With WC, we obtain for TaNbMn2Ni4 (P4/mmm) (1 + 1 superlattice) a DOS near E_F (about ±0.4 eV) of 0.801 states/eV per atom, a spin polarization ratio near the Fermi energy of -28.42 % and a maximum site-projected spin moment of 2.337 μB.
With DFT-r2SCAN, we obtain for CaCdCu4O6 (Pmm2) (on the lattice of SrCaCu4O6) a DOS near E_F (about ±0.4 eV) of 0.312 states/eV per atom.
Calculations on diiron boride (Fe2B) (I4/mcm) with DFT-r2SCAN yield a DOS near E_F (about ±0.4 eV) of 0.490 states/eV per atom, a spin polarization ratio near the Fermi energy of -33.88 % and a maximum site-projected spin moment of 2.324 μB. In experiments on it, the ordered moment is 1.9 μB (tetragonal CuAl2-type, for Fe).
With WC, we obtain for Ta2Nb7 (C2/m) a DOS near E_F (about ±0.4 eV) of 1.414 states/eV per atom.
Calculations on TaMoCoRh (Pmmm) with DFT-HSE06 yield a DOS near E_F (about ±0.4 eV) of 0.601 states/eV per atom, a polycrystalline shear modulus in the Voigt-Reuss-Hill approximation of 107.4 GPa, a VRH-averaged elastic modulus E of 284.1 GPa, a max. Γ phonon freq. (computed cell) of 256.6 cm⁻¹, a polycrystalline Poisson's ratio ν (Hill average) of 0.323 and an aggregate compressional wave velocity V_P of 5.628 km s⁻¹.
With DFT-HSE06, we obtain for Zr4NO (I41md) (remark: doubtful: the average over energy may be far from the value at the Fermi level itself, and can even change the other way) a DOS near E_F (about ±0.4 eV) of 0.349 states/eV per atom.
Calculations on BaIrRhO6 (P312) with DFT (LDA) (remark: doubtful: the average over energy may be far from the value at the Fermi level itself, and can even change the other way) yield a DOS near E_F (about ±0.4 eV) of 0.651 states/eV per atom.
With r2SCAN+SOC, we obtain for Ta5VCN5 (P3m1) a DOS near E_F (about ±0.4 eV) of 0.278 states/eV per atom.
With DFT-PBEsol, we obtain for Ca2CoNi3 (C2/m) (+1.2% uniaxial strain along [010]) a DOS near E_F (about ±0.4 eV) of 1.048 states/eV per atom, a maximum site-projected spin moment of 1.007 μB, a strain-induced change in total energy of 0.799 meV atom⁻¹ and a uniaxial stress σ (positive in tension) of 1.468 GPa.
Calculations on Nb substituting for Hf (12-fold site) in Hf6GeAs2 (P31m) (1 in 18) with DFT-r2SCAN yield a DOS near E_F (about ±0.4 eV) of 0.493 states/eV per atom.
Calculations on Ni2C (P63/mmc) with v2-sregTM yield a DOS near E_F (about ±0.4 eV) of 0.259 states/eV per atom.
With SG4, we obtain for Sc2Pd8Te (P4/mmm) a DOS near E_F (about ±0.4 eV) of 0.314 states/eV per atom.